When KGdW2O8 (C2/c) is calculated with DFT (r2SCAN), the heat capacity C_v at 50 K is 47 J/(mol K), the heat capacity C_v at 100 K is 110 J/(mol K), the heat capacity C_v at 200 K is 186 J/(mol K), the heat capacity C_v at 298 K is 227 J/(mol K), the heat capacity C_v at 600 K is 275 J/(mol K) and the heat capacity C_v at 1000 K is 289 J/(mol K). Measurements on it find a heat capacity of 251.2 J/(mol K) (300 K).
We ran DFT (r2SCAN) on GaY₂SbO₇ (Imma, No. 74) and found that its heat capacity C_v at 50 K is 26 J/(mol K), its heat capacity C_v at 100 K is 82 J/(mol K), its heat capacity C_v at 200 K is 165 J/(mol K), its heat capacity C_v at 298 K is 209 J/(mol K), its heat capacity C_v at 600 K is 254 J/(mol K) and its heat capacity C_v at 1000 K is 266 J/(mol K).
We ran DFT (r2SCAN) on InPtAu₂ (P4/mmm, No. 123) and found that its ΔE_hull is 86 meV atom⁻¹, its atomisation energy per atom is 3.96 eV atom⁻¹, its N(E_F) is 0.49 per eV per atom, its unrenormalised electronic heat capacity coefficient is 4.64 mJ/(mol K²), its ρ is 16.7 g/cc and its energy of formation including the spin-orbit interaction is -0.217 eV atom⁻¹.
We ran r2SCAN+rVV10 on AlPSe₃S (P1, No. 1) and found that its heat capacity C_v at 50 K is 43.2 J/(mol K), its heat capacity C_v at 100 K is 78.6 J/(mol K), its heat capacity C_v at 200 K is 116.4 J/(mol K), its heat capacity C_v at 298 K is 131.4 J/(mol K), its heat capacity C_v at 600 K is 144.6 J/(mol K) and its heat capacity C_v at 1000 K is 147.6 J/(mol K).
When IrFeMnSi (F4̄3m, No. 216) is calculated with DFT (r2SCAN), the ΔE_hull is 128 meV atom⁻¹, the atomisation energy per atom is 5.33 eV atom⁻¹, the N(E_F) is 0.42 per eV per atom, the unrenormalised electronic heat capacity coefficient is 4.00 mJ/(mol K²), the ρ is 11.12 g/cc and the energy of formation including the spin-orbit interaction is -0.402 eV atom⁻¹.
We ran r2SCAN+rVV10 on RuPd₂Te₆ (Pnnm, No. 58) and found that its ΔE_hull is 79 meV atom⁻¹, its atomisation energy per atom is 3.69 eV atom⁻¹, its N(E_F) is 0.36 per eV per atom, its unrenormalised electronic heat capacity coefficient is 7.65 mJ/(mol K²), its ρ is 8.20 g/cc and its energy of formation including the spin-orbit interaction is -0.285 eV atom⁻¹.
We ran DFT (r2SCAN) on filled skutterudite InCo₄Sb₁₂ and found that its ΔE_hull is 60 meV atom⁻¹, its atomisation energy per atom is 3.14 eV atom⁻¹, its N(E_F) is 0.40 per eV per atom, its unrenormalised electronic heat capacity coefficient is 16.0 mJ/(mol K²), its ρ is 7.90 g/cc and its energy of formation including the spin-orbit interaction is -0.088 eV atom⁻¹.
When CrB-type VB (Cmcm) (-1.2% biaxial strain in the (100) plane) is calculated with PBEsol+DMFT, the Sommerfeld coefficient γ is 1.756 mJ/(mol K²).
When Zr6C2NS3 (C2/m) is calculated with DFT (r2SCAN), the ΔE_hull is 86 meV atom⁻¹, the atomisation energy per atom is 6.84 eV atom⁻¹, the N(E_F) is 0.50 per eV per atom, the unrenormalised electronic heat capacity coefficient is 14.2 mJ/(mol K²) and the ρ is 6.10 g/cc.
We ran DFT (r2SCAN) on Ru₅Zr₂Si₃ (Cmc2₁, No. 36) and found that its ΔE_hull is 50 meV atom⁻¹, its atomisation energy per atom is 6.42 eV atom⁻¹, its N(E_F) is 0.62 per eV per atom, its unrenormalised electronic heat capacity coefficient is 14.7 mJ/(mol K²) and its ρ is 8.65 g/cc.
We ran PBEsol+DMFT on Mn₂YSi (R3m, No. 160) and found that its Sommerfeld coefficient γ is 12.936 mJ/(mol K²).
When Pt₅Rh₅Ru₂ (C2/m, No. 12) is calculated with DFT (r2SCAN), the ΔE_hull is 30 meV atom⁻¹, the atomisation energy per atom is 5.69 eV atom⁻¹, the N(E_F) is 1.19 per eV per atom, the unrenormalised electronic heat capacity coefficient is 33.7 mJ/(mol K²), the ρ is 16.29 g/cc and the energy of formation including the spin-orbit interaction is -0.010 eV atom⁻¹.
When Sc4PSe3 (Cmmm) is calculated with DFT (r2SCAN), the ΔE_hull is 7 meV atom⁻¹, the atomisation energy per atom is 5.23 eV atom⁻¹, the N(E_F) is 0.47 per eV per atom, the unrenormalised electronic heat capacity coefficient is 8.96 mJ/(mol K²) and the ρ is 4.64 g/cc.
We ran DFT (r2SCAN) on Au₃IrBa₆ (P2₁/c, No. 14) and found that its ΔE_hull is 14 meV atom⁻¹, its atomisation energy per atom is 3.51 eV atom⁻¹, its N(E_F) is 0.57 per eV per atom, its unrenormalised electronic heat capacity coefficient is 13.4 mJ/(mol K²), its ρ is 6.72 g/cc and its energy of formation including the spin-orbit interaction is -0.529 eV atom⁻¹.
We ran DFT (r2SCAN) on ThGaAl (P-6m2) and found that its ΔE_hull is 0.0 meV atom⁻¹, its atomisation energy per atom is 4.77 eV atom⁻¹, its N(E_F) is 0.18 per eV per atom, its unrenormalised electronic heat capacity coefficient is 1.29 mJ/(mol K²), its ρ is 8.01 g/cc and its energy of formation including the spin-orbit interaction is -0.657 eV atom⁻¹.
We ran DFT (r2SCAN) on hafnium indium carbide (Hf2InC) (R3̄m, No. 166) and found that its ΔE_hull is 27 meV atom⁻¹, its atomisation energy per atom is 6.48 eV atom⁻¹, its N(E_F) is 0.23 per eV per atom, its unrenormalised electronic heat capacity coefficient is 2.16 mJ/(mol K²), its ρ is 11.43 g/cc and its energy of formation including the spin-orbit interaction is -0.796 eV atom⁻¹. Experiment gives Hf2InC (211 MAX phase, P63/mmc) a Sommerfeld coefficient of 3.4 mJ/(mol K²) (low-temperature heat capacity). Experiment gives Hf2InC (P63/mmc) a density of 11.57 g/cm³ (theoretical density from lattice parameters).
We ran r2SCAN+rVV10 on amorphous In–Mg–Ge–O (27.7 at.% In, 12.2 at.% Mg, 2.1 at.% Ge and 58 at.% O) (remark: a learned potential made the glass) and found that its vibrational entropy at 300 K is 2.50 k_B per atom and its ZPE is 63.6 meV atom⁻¹.
We ran PBEsol+DMFT on AlCr₂Ta₂C₃ (P6₃/mmc, No. 194) (+0.5% equibiaxial strain in (0001)) and found that its Sommerfeld coefficient γ is 19.680 mJ/(mol K²).
We ran DFT (r2SCAN) on Sc2AgAu2Zn3 (P-4m2) and found that its ΔE_hull is 45 meV atom⁻¹, its atomisation energy per atom is 3.24 eV atom⁻¹, its N(E_F) is 0.51 per eV per atom, its unrenormalised electronic heat capacity coefficient is 9.60 mJ/(mol K²), its ρ is 9.65 g/cc and its energy of formation including the spin-orbit interaction is -0.486 eV atom⁻¹.
We ran DFT (r2SCAN) on Sn₄Pd₂CaSr (Amm2, No. 38) and found that its ΔE_hull is 12 meV atom⁻¹, its atomisation energy per atom is 3.83 eV atom⁻¹, its N(E_F) is 0.32 per eV per atom, its unrenormalised electronic heat capacity coefficient is 6.00 mJ/(mol K²), its ρ is 6.97 g/cc and its energy of formation including the spin-orbit interaction is -0.686 eV atom⁻¹.
When CsC₃N₃Se₃ (C2/c, No. 15) is calculated with r2SCAN+rVV10, the vibrational entropy at 50 K is 75 J/(mol K), the vibrational entropy at 100 K is 153 J/(mol K), the vibrational entropy at 200 K is 261 J/(mol K), the vibrational entropy at 298 K is 336 J/(mol K), the vibrational entropy at 600 K is 483 J/(mol K) and the vibrational entropy at 1000 K is 599 J/(mol K).
We ran DFT (r2SCAN) on YPt2Cu3 (P6/mmm) and found that its ΔE_hull is 17 meV atom⁻¹, its atomisation energy per atom is 5.12 eV atom⁻¹, its N(E_F) is 0.27 per eV per atom, its unrenormalised electronic heat capacity coefficient is 3.78 mJ/(mol K²), its ρ is 11.63 g/cc and its energy of formation including the spin-orbit interaction is -0.573 eV atom⁻¹.
We ran DFT (r2SCAN) on Rb₃P₆N₁₁ (P4₁32, No. 213) and found that its heat capacity C_v at 50 K is 64 J/(mol K), its heat capacity C_v at 100 K is 120 J/(mol K), its heat capacity C_v at 200 K is 220 J/(mol K), its heat capacity C_v at 298 K is 296 J/(mol K), its heat capacity C_v at 600 K is 418 J/(mol K) and its heat capacity C_v at 1000 K is 464 J/(mol K).
When Ga₄Pt₃IrSr₂ (P4̄m2, No. 115) is calculated with DFT (r2SCAN), the ΔE_hull is 0.0 meV atom⁻¹, the atomisation energy per atom is 4.79 eV atom⁻¹, the N(E_F) is 0.37 per eV per atom, the unrenormalised electronic heat capacity coefficient is 8.6 mJ/(mol K²), the ρ is 10.52 g/cc and the energy of formation including the spin-orbit interaction is -0.860 eV atom⁻¹.
We ran DFT (r2SCAN) on AuBaO₂ (C2/m, No. 12) and found that its minimum optical phonon frequency ω_min at the Γ point (imaginary modes negative) is 45.34 cm^-1, its average linear thermal expansion coefficient at 300 K is 8.722 10⁻⁶/K, its mode-averaged Grüneisen parameter at T = 300 K is 1.081, its molar heat capacity at constant pressure and 300 K is 86.56 J/(mol K) and its S at 298.15 K is 124.24 J/(mol K).
When Ru₂I₅Cl (Amm2, No. 38) is calculated with r2SCAN+rVV10, the ΔE_hull is 12 meV atom⁻¹, the atomisation energy per atom is 2.99 eV atom⁻¹, the N(E_F) is 0.13 per eV per atom, the unrenormalised electronic heat capacity coefficient is 2.48 mJ/(mol K²), the ρ is 5.75 g/cc and the energy of formation including the spin-orbit interaction is -0.241 eV atom⁻¹.
We ran DFT (r2SCAN) on Ga₂ZnNi₅ (Cmmm, No. 65) and found that its ΔE_hull is 0.0 meV atom⁻¹, its atomisation energy per atom is 4.12 eV atom⁻¹, its N(E_F) is 0.27 per eV per atom, its unrenormalised electronic heat capacity coefficient is 5.12 mJ/(mol K²) and its ρ is 9.09 g/cc.
We ran DFT (r2SCAN) on Ag₇Ge (Fm3̄m, No. 225) and found that its ΔE_hull is 69 meV atom⁻¹, its atomisation energy per atom is 2.93 eV atom⁻¹, its N(E_F) is 0.27 per eV per atom, its unrenormalised electronic heat capacity coefficient is 5.20 mJ/(mol K²) and its ρ is 9.92 g/cc.
When dimanganese nitride (Mn2N) (P4₂/mnm, No. 136) is calculated with DFT (r2SCAN), the ΔE_hull is 5 meV atom⁻¹, the atomisation energy per atom is 4.24 eV atom⁻¹, the N(E_F) is 0.29 per eV per atom, the unrenormalised electronic heat capacity coefficient is 2.04 mJ/(mol K²) and the ρ is 6.03 g/cc. When Mn2N (phase not stated) is measured, the density is 6.51 g/cm³ (X-ray).
When NiCoF4 (Cmmm) is calculated with r2SCAN+U, the vibrational entropy at 50 K is 7.2 J/(mol K), the vibrational entropy at 100 K is 32.4 J/(mol K), the vibrational entropy at 200 K is 88.8 J/(mol K), the vibrational entropy at 298 K is 135.6 J/(mol K), the vibrational entropy at 600 K is 231.0 J/(mol K) and the vibrational entropy at 1000 K is 305.4 J/(mol K).
When In₃YCa₂ (P4/mmm, No. 123) is calculated with DFT (r2SCAN), the ΔE_hull is 7 meV atom⁻¹, the atomisation energy per atom is 3.17 eV atom⁻¹, the N(E_F) is 0.39 per eV per atom, the unrenormalised electronic heat capacity coefficient is 5.58 mJ/(mol K²) and the ρ is 5.14 g/cc.
We ran PBEsol+DMFT on Pd₃Se₂ (R32, No. 155) and found that its Sommerfeld coefficient γ is 4.565 mJ/(mol K²).